Calculated properties

With HSEsol, we obtain for K [Im-3m, cubic] a single-crystal elastic constant C33 of 4.2 GPa, a single-crystal elastic constant C44 of 2.8 GPa and a single-crystal elastic constant C66 of 2.8 GPa. In experiments on K (Im-3m), the C44 is 1.88 GPa (single crystal).
With r2SCAN meta-GGA, we obtain for Sr2Au2Al3 [C2/m] a modulus of rigidity of 32.7 GPa, a Young's modulus of 83.5 GPa, a Poisson's ratio of 0.28, a crystallographic density Dx of 6.60 g/cm^3, a modulus of hydrostatic compression of 61.2 GPa and a universal elastic anisotropy (AU) of 0.36.
Calculations on Ba4ClSbTe2 [I4/mmm, tetragonal] with DFT (PBEsol) yield a volume of 40.4 Å^3/atom.
With r²SCAN with independent particles and HSE06's gap, at long wavelengths, we obtain for KTl3Cr2V2Cl10F2 [P1] (gap: HSE06, wavelength: 589, thickness: 500) a n(0) (IPA) of 1.83 and a static birefringence Δn (IPA) of 0.067.
Calculations on Al2FeO6Sn [P1, triclinic] with HSE06 hybrid DFT yield a calculated Eg of 2.04 eV.
Calculations on Nb2O8ZnZr [P2, monoclinic] with r2SCAN meta-GGA yield an energy separation between the two highest valence bands of 0.16 eV.
Calculations on p-type transport in CCl4CuGaO [P-1, triclinic] with r²SCAN+SOC (remark: The holes are so heavy that they may hop rather than move in bands, which the calculation assumes) yield a thermoelectric power at room temperature and a carrier density of 1e+18 cm⁻³ of 761 μV K⁻¹, a thermoelectric power at room temperature and a carrier density of 1e+19 cm⁻³ of 563 μV K⁻¹, a thermoelectric power at room temperature and a carrier density of 1e+20 cm⁻³ of 364 μV K⁻¹ and a thermoelectric power at room temperature and a carrier density of 1e+21 cm⁻³ of 162 μV K⁻¹.
With r²SCAN+rVV10, we obtain for BiMnNaSe3 [P21/m, monoclinic] a centroid of the occupied Se 4p PDOS (E_VBM = 0) of -2.27 eV.
Calculations on Al2In2Sr3 [C2/m, monoclinic] with r2SCAN meta-GGA yield a DOS at the Fermi level of 0.41 per eV per atom.
With r2SCAN meta-GGA, we obtain for a LaGa2 contact to GaN(000-1) a specific interface energy γi of 0.74 J m-2.
Calculations on H in an interstitial position in B3 OZn with r²SCAN with HSE06 band edges yield a (+/0) thermodynamic transition level above the valence band edge of 2.37 eV and a (+/0) thermodynamic transition level below the conduction band edge of 0.03 eV. As measured, OZn (P63mc) has a defect level below the conduction band of 0.05 eV (for H, donor, interstitial) and a defect level below the conduction band of 53 meV (for H, donor, bond-centred interstitial).
Calculations on substitutional Cl on the Se site (site 1 of 5) in Hf2Pt3Se5Te5 [Cm, monoclinic] (1 of 10 replaced) with HSE06+D3(BJ) yield a density of electronic states g(E) within roughly 0.4 eV on either side of the Fermi level of 0.130 states/eV per atom.
With r²SCAN+rVV10, we obtain for Ag2AsSnTe4 [P2/m, monoclinic] a ρ × λ (worst axis) of 34.7 ×10⁻¹⁶ Ω m².
With r²SCAN+U+rVV10, we obtain for Cl6CsTlW [P312, trigonal] a mn* parallel to the (001) plane of 8.4 m0.
Calculations on Ge2La6RuS14 [P3, trigonal] with r2SCAN meta-GGA yield a bulk modulus B of 62 GPa.
Calculations on AgSbSe4Sn2 [P2/m, monoclinic] with r²SCAN+rVV10 yield an Im ε_inter at ħω = 0.5 eV of 25, an Im ε_inter at ħω = 0.75 eV of 37, an Im ε_inter at ħω = 1 eV of 43, an Im ε_inter at ħω = 1.25 eV of 43, an Im ε_inter at ħω = 1.5 eV of 43 and an Im ε_inter at ħω = 2 eV of 26.
Calculations on Ag2HgS3SnTe [Cm, monoclinic] with r²SCAN+SOC (remark: The undoped crystal's own electrons and holes change the coefficient by 10 μV/K or more up to 10¹⁹ per cm³ at 300 K, up to 10²⁰ at 600 K and up to 10²⁰ at 900 K, and the second set's often at heavier doping and lower temperature too. Those values, of which some even have their sign reversed, hang on the gap, and on giving electrons and holes the same relaxation time. r2SCAN usually makes a gap too narrow. HSE06 gives these bands a gap of 0.66 eV) yield an intrinsic Seebeck coefficient at room temperature of -131 μV K⁻¹, an intrinsic Seebeck coefficient at 600 K of -73 μV K⁻¹ and an intrinsic Seebeck coefficient at 900 K of -61 μV K⁻¹.
With HSE06 hybrid DFT, we obtain for HfSbTi2 [P4/mmm, tetragonal] a calculated Eg of 0.00 eV.
With a dielectric-dependent hybrid+SOC, we obtain for KNbO3/La0.5Bi0.5Ga0.5Sc0.5O3 on KNbO3(001) a valence-band edge of KNbO3 above that of La0.5Bi0.5Ga0.5Sc0.5O3 of -0.659 eV, a calculated band gap Eg of KNbO3 of 2.889 eV and a calculated band gap Eg of La0.5Bi0.5Ga0.5Sc0.5O3 of 3.846 eV.
Calculations on C24H32I6N4Pb [P-1, triclinic] with r²SCAN+rVV10 yield an E_above_hull of 127 meV/atom, an atomisation energy per atom of 4.50 eV atom⁻¹, a crystallographic density Dx of 2.78 g/cm^3 and a formation energy per atom including spin-orbit coupling of -0.156 eV atom⁻¹.
With r²SCAN+rVV10, we obtain for KAuSe3 [C2/c] an E_above_hull of 47 meV/atom, an atomisation energy per atom of 3.07 eV atom⁻¹, a crystallographic density Dx of 5.56 g/cm^3 and a formation energy per atom including spin-orbit coupling of -0.492 eV atom⁻¹.
Calculations on C6H18CaN2O7 [C2/c, monoclinic] with r²SCAN+SOC yield a valence-band spin splitting Δv of 0.00 meV, a spin-splitting parameter α of the valence band of 0.00 eV Å, a conduction-electron spin splitting of 0.00 meV and a spin-splitting strength α in the conduction band of 0.00 eV Å.
With r²SCAN+rVV10, we obtain for H4HgO6Te [Pna21, orthorhombic] an energy separation between the two highest valence bands of 0.00 eV.
With r2SCAN meta-GGA, we obtain for Ba2CaZn [Cmm2] a volume of 43.2 Å^3/atom.